Simulation summary

OFR2 predicts that In6AuCuPd8 in No. 139 (remark: doubtful: it includes the strain energy of another functional's geometry) has an energy of formation of -0.4 eV per atom.

r2SCAN meta-GGA gives MoNi2Pt6 in C2/m an energy of formation of -0.2 eV per atom.

PET-OMAD-S (machine-learned potential) gives AuCu2GaS4 in Ama2 an energy of formation of -0.3 eV per atom.

r2SCAN meta-GGA gives Sr2GaZrS5 in Cmc21 an energy of formation of -1.8 eV per atom.

B3LYP gives orthorhombic α-copper(I) thiocyanate an energy of formation of 0.1 eV per atom.

r2SCAN meta-GGA gives Ba2WN3 in P-1 an energy of formation of -1.1 eV per atom.

r2SCAN+rVV10 gives Sn6SbSe3S2 in No. 12 an energy of formation of -0.3 eV per atom.

HSE06 hybrid DFT gives samarium pyrogermanate in No. 12 an energy of formation of -2.7 eV per atom.

HSE06 hybrid DFT predicts that monoclinic calcium pyroniobate has an energy of formation of -3.0 eV per atom. When it is measured, the formation enthalpy is -3346 kJ/mol (298.15 K).

HSE06 hybrid DFT gives Ru2CoPt4Cu in P4/mmm (remark: doubtful) an energy of formation of -0.1 eV per atom.

r2SCAN+rVV10 predicts that C5H6IN3O2 in P212121 has an energy of formation of -0.2 eV per atom.

r2SCAN meta-GGA predicts that MgZrGa2 in P4/mmm has an energy of formation of -0.5 eV per atom.

r2SCAN+U predicts that MgNi2O4 in Pnma has an energy of formation of -1.5 eV per atom.

r2SCAN+rVV10 gives CsH3Se2O6 in No. 1 an energy of formation of -1.1 eV per atom.

r2SCAN meta-GGA predicts that Bi3Lu2Sm in No. 164 has an energy of formation of -1.0 eV per atom.

r2SCAN+rVV10 gives Mg3Te2O6Br2 in No. 12 an energy of formation of -1.9 eV per atom.

WC gives CdMgBa2As4 in No. 119 (remark: doubtful: it includes the strain energy of another functional's geometry) an energy of formation of -0.8 eV per atom.

B3LYP gives InNaSe2 in No. 166 an energy of formation of -0.9 eV per atom.

r2SCAN+rVV10 gives RaNa3As2 in No. 71 an energy of formation of -0.7 eV per atom.

DFT-LDA predicts that Al6NP4As in No. 156 (remark: doubtful: it includes the strain energy of another functional's geometry) has an energy of formation of -0.6 eV per atom.

r2SCAN meta-GGA predicts that HfSc3Li3S8 in No. 166 has an energy of formation of -2.0 eV per atom.

DFT (PBEsol) predicts that sodium molybdate in No. 227 has an energy of formation of -2.1 eV per atom. In experiments on Na2MoO4 (Fd-3m), the formation enthalpy is -1468.1 kJ/mol (298 K).

r2SCAN meta-GGA predicts that AlB2-type TaB2 in P6/mmm has an energy of formation of -0.7 eV per atom. In experiments on it, the formation enthalpy is -50.2 kcal/mol.

r2SCAN meta-GGA predicts that Be2IrRe in No. 225 has an energy of formation of -0.1 eV per atom.